Simulation summary

## epsilon-silver vanadium oxide, interstitial vanadium
r2SCAN with HSE06 band edges results
remark: further charges may be stable
ZPL for capture of a valence-band hole (initial charge state +4): 1.21 eV
Franck–Condon relaxation energy on hole trapping by the +4 charge state: 0.69 eV
mean phonon energy of the q → q + 1 hole-capture transition with q = +4: 67 meV
lower limit of the Huang-Rhys parameter for hole capture at q = +4: 10.3

## TiAl7 (Fm-3m), neutral Al vacancy (next to 12 Al), 32-atom cell, Al-rich
LDA results
remark: doubtful: it includes the strain energy of another functional's geometry
defect formation enthalpy ΔH_f: 0.07 eV

## Sr2CaBN3 (P4/mmm)
r2SCAN results
average LO phonon energy: 40 meV

## BaMgGa2Al (I-4m2)
r2SCAN results
Ba 5p orbital occupancy per atom: 5.9
barycentre of the filled part of the Ba 5p band referenced to the Fermi energy: -13.47 eV
Ga 4s orbital occupancy per atom: 1.3
barycentre of the filled part of the Ga 4s band referenced to the Fermi energy: -6.31 eV
Ga 4p orbital occupancy per atom: 2.8
barycentre of the filled part of the Ga 4p band referenced to the Fermi energy: -2.14 eV

## Fr3AlH6 (Fm-3m)
r2SCAN results
ΔH_f: -0.26 eV/atom

## C13H10ClNO3S (P-1)
r2SCAN+rVV10 results
volume per atom: 10.3 A^3/atom

## Mg2TeSe (I-42d)
r2SCAN results
volume per atom: 29.8 A^3/atom

## TiTe (Pnma)
HSE06 results
calculated direct gap E_g^dir: 0.18 eV

## SbBrO2F6 (P2/c)
r2SCAN+rVV10 results
size of the Br NMR quadrupolar coupling C_Q: 228 MHz
highest nuclear quadrupole resonance frequency of bromine: 117 MHz
O-site V_zz: -17.7 ×10²¹ V/m²
η of the EFG at O: 0.45
size of the O NMR quadrupolar coupling C_Q: 11.0 MHz
highest nuclear quadrupole resonance frequency of oxygen: 3.17 MHz

## interface of In0.5Al0.125Ga0.375As with Al0.625In0.375As, pseudomorphic on InP(001)
HSE06+SOC results
CBM of Al0.625In0.375As relative to In0.5Al0.125Ga0.375As: 0.579 eV
VBM of In0.5Al0.125Ga0.375As relative to Al0.625In0.375As: 0.207 eV
calculated energy gap of In0.5Al0.125Ga0.375As: 0.825 eV
calculated energy gap of Al0.625In0.375As: 1.61 eV

## La2SeSF2 (P4mm)
r2SCAN results
Pugh's ratio B/G: 2.17
speed of longitudinal sound waves: 5.03 km s⁻¹
transverse speed of sound: 2.69 km s⁻¹
average elastic wave velocity v_m: 3.00 km s⁻¹
T_D: 330 K
κ_L,min: 0.79 W/mK

## CaCuF4 (I41/a)
r2SCAN+U results
volume per atom: 12.8 A^3/atom
lab value: CaCuF4 (I4/mcm): volume 12.43 Å³/atom (diffraction)

## TaNb8 (I4/mmm)
r2SCAN results
λ at the reflectance dip: 590 nm
reflectance at the dip minimum: 51 %

## C18H16O2 (P21/c)
r2SCAN+rVV10 results
conduction-band effective mass: 2.10 m₀

## (10-11) Zr3Ru4In surface (R-3m), a half layer of In termination above Ru
r2SCAN results
out-of-plane displacement of outer indium atoms (positive away from the slab centre): -0.03 Å

## La10Ge4N3 (I4/mmm)
r2SCAN results
elastic shear modulus: 35.5 GPa
Young's modulus: 90.8 GPa
Poisson ratio (ν): 0.28
density: 6.40 g/cm³
hydrostatic bulk modulus: 69.2 GPa
universal anisotropy index (5G_V/G_R + K_V/K_R − 6): 0.42

## Fdd2 TiP2S6 (100)/Fd-3m silicon (100) interface
r2SCAN+rVV10 results
work of separation (WoS): 0.730 J m⁻²
shortest nearest-neighbor distance across the interface: 2.17 Å
interface dipole: 0.409 eV

## FePd6In (P4/mmm)
r2SCAN results
small-sphere absorption in water over the 400–700 nm range: 14 μm²/μm³
small-sphere absorption in water over the 700–1350 nm range: 3.8 μm²/μm³

## CuAgB2C8N8 (F-43m)
B1WC results
median photon energy hν for optical transitions: 9.431 eV

## Rh10As4P (R-3m)
r2SCAN results
volume per atom: 15.1 A^3/atom

## CdAlSbTe (R3m), with the lattice vectors of ZnAlSbTe
GW (G₀W₀@r2SCAN) results
calculated energy gap: 2.30 eV

## PrRhGe3 (I4mm), valence-band holes
HSE06 results
Seebeck coefficient at 600 K and a carrier concentration of 1e+18 cm⁻³: 0 μV/K
Seebeck coefficient at 600 K and a carrier concentration of 1e+19 cm⁻³: 0 μV/K
Seebeck coefficient at 600 K and a carrier concentration of 1e+20 cm⁻³: 0 μV/K
Seebeck coefficient at 600 K and a carrier concentration of 1e+21 cm⁻³: 1 μV/K

## HoPdZn (P-62m)
r2SCAN results
incompressibility: 100 GPa

## Zr6O11 (Pmm2), holes
r2SCAN+SOC results
remark: The undoped crystal's own electrons and holes change the coefficient by 10 μV/K or more up to 10¹⁸ per cm³ at 600 K and up to 10¹⁹ at 900 K, and the second set's often at heavier doping and lower temperature too. Those values hang on the gap, and on giving electrons and holes the same relaxation time. r2SCAN usually makes a gap too narrow. HSE06 gives these bands a gap of 1.15 eV
Seebeck coefficient at 300 K and a carrier concentration of 1e+18 cm⁻³: 559 μV/K
Seebeck coefficient at 300 K and a carrier concentration of 1e+19 cm⁻³: 361 μV/K
Seebeck coefficient at 300 K and a carrier concentration of 1e+20 cm⁻³: 164 μV/K
Seebeck coefficient at 300 K and a carrier concentration of 1e+21 cm⁻³: 37 μV/K

## amorphous 76.3SnO2-16.1GeO2-7.5Ga2O3 (mol%)
r2SCAN+rVV10 results
remark: a learned potential made the glass
density: 6.055 g/cm³
Young's modulus: 115.151 GPa
average coordination number of the cations: 5.557
bond length averaged over all bonds: 2.019 Å
E_form: -1.743 eV/atom

## BaNdNpO6 (P-31c)
r2SCAN results
energy separation ΔE to the next valence band: 0.06 eV

## SrRh2P2 (I4/mmm)
r2SCAN results
ΔH_f: -1.05 eV/atom

## CaTi2F10 (C2)
HSE06 results
optical permittivity ε_opt: 2.09
refr. index: 1.44
birefringence: 0.018
below-gap reflectance: 0.033
α_el: 13.0 Å³ per formula unit

## B20 RuGe, +1% strain applied along the [111] axis
PBEsol results
wavenumber of the lowest-lying optical phonon at the Brillouin zone centre (negative if imaginary): 117.3 cm⁻¹

## TmPtGe (Pnma)
r2SCAN results
total DOS at the Fermi energy calculated with SOC: 0.37 per eV per atom

## Sr3Ga2S6 (C2/c)
r2SCAN results
convex hull distance ΔE_hull: 52 meV atom⁻¹
cohesion energy: 4.34 eV/atom
density: 3.63 g/cm³

## Ba2SiAl (R3m)
HISS results
wavenumber of the lowest-lying optical phonon at the Brillouin zone centre (negative if imaginary): -69.30 cm⁻¹